1. grattarolaite (Fe3O7P) (R3m): r2SCAN+U vibrational entropy (50 K) 11 J/(mol K), vibrational entropy (100 K) 45 J/(mol K), vibrational entropy (200 K) 122 J/(mol K), vibrational entropy (298 K) 190 J/(mol K), vibrational entropy (600 K) 345 J/(mol K), vibrational entropy (1000 K) 475 J/(mol K) [experimental value: standard entropy = 219.8 J/(mol K) (298.15 K, PPMS calorimetry)]
2. Nb13V3 (Amm2): DFT-r2SCAN energy above hull 35 meV/atom, cohesive energy 6.08 eV/atom, states at Fermi level 1.02 per eV per atom, unenhanced Sommerfeld coefficient 38.4 mJ/(mol K²), density 8.11 g/cm³
3. As2Lu6Mn (P-62m), at the lattice parameters of Sc6MnAs2: PBEsol+DMFT electronic heat capacity coefficient γ 14.931 mJ/(mol K²)
4. Cs2AgU3S8 (Cm): r2SCAN+rVV10 energy above hull 61 meV/atom, cohesive energy 4.91 eV/atom, states at Fermi level 0.11 per eV per atom, unenhanced Sommerfeld coefficient 3.5 mJ/(mol K²), density 4.96 g/cm³, formation energy with spin-orbit coupling -1.536 eV/atom
5. Al2GaLa (Ama2): DFT-r2SCAN energy above hull 33 meV/atom, cohesive energy 4.03 eV/atom, states at Fermi level 0.32 per eV per atom, unenhanced Sommerfeld coefficient 3.04 mJ/(mol K²), density 4.92 g/cm³
6. Al4NiPdY2 (Amm2): DFT-r2SCAN energy above hull 9 meV/atom, cohesive energy 4.67 eV/atom, states at Fermi level 0.38 per eV per atom, unenhanced Sommerfeld coefficient 7.20 mJ/(mol K²), density 5.07 g/cm³
7. NTaV2 (C2/m): PBEsol+DMFT electronic heat capacity coefficient γ 7.100 mJ/(mol K²)
8. BeSiTi (P63/mmc): r2SCAN, harmonic, at constant volume harmonic heat capacity at 298 K by r2SCAN 56.7 J/(mol K)